PBEsol run on Ir4P4TeSe3 (R3) finished: elastic stiffness coefficient c13 = 121.5 GPa, elastic stiffness coefficient c33 = 298.7 GPa, elastic stiffness coefficient c44 = 133.0 GPa, Poisson's ratio (Voigt–Reuss–Hill average) = 0.247, polycrystalline longitudinal elastic wave velocity v_l = 5.718 km/s, shear sound speed (polycrystalline) = 3.313 km/s
HSE06+D3 run on bcc Ar (Im-3m) finished: calculated band gap = 10.18 eV; vs experiment: Ar (solid): band gap = 14.2 eV (ionization to conduction band bottom)
PBEsol+U run on LuMoO4 (C2/c) finished: wavenumber of the highest-lying longitudinal polar phonon = 818 cm⁻¹
r2SCAN+rVV10 with HSE06 band edges run on orthorhombic GeS2 (Fdd2), Ga on Ge's site, site 8a at 0 0 0, in the growth that favours it most (remark: further charges may be stable) finished: formation energy with the Fermi level at midgap = 0.37 eV
r2SCAN+rVV10 run on HgSnSe (P3m1) finished: DOS-weighted average phonon frequency ω_av = 77 cm⁻¹, Debye temperature from the mean phonon frequency = 148 K, widest phononic band gap = 0 cm⁻¹, energy of zero-point lattice vibrations = 14.4 meV/atom, specific heat at constant volume at 298 K = 0.185 J/g·K
PBEsol run on AlB2-type TaB2 (P6/mmm) finished: incompressibility = 320 GPa; vs experiment: bulk modulus = 336.3 GPa (AlB2-type hexagonal, powder, equation of state from high-pressure X-ray diffraction)
r2SCAN run on ErAuPb (F-43m) finished: elastic constant C11 = 128 GPa, elastic constant C12 = 62.0 GPa, elastic constant C44 = 46.4 GPa
r2SCAN run on (100) CoGa3 surface (P42/mnm), CoGa2 termination above CoGa2 finished: electron work function = 4.17 eV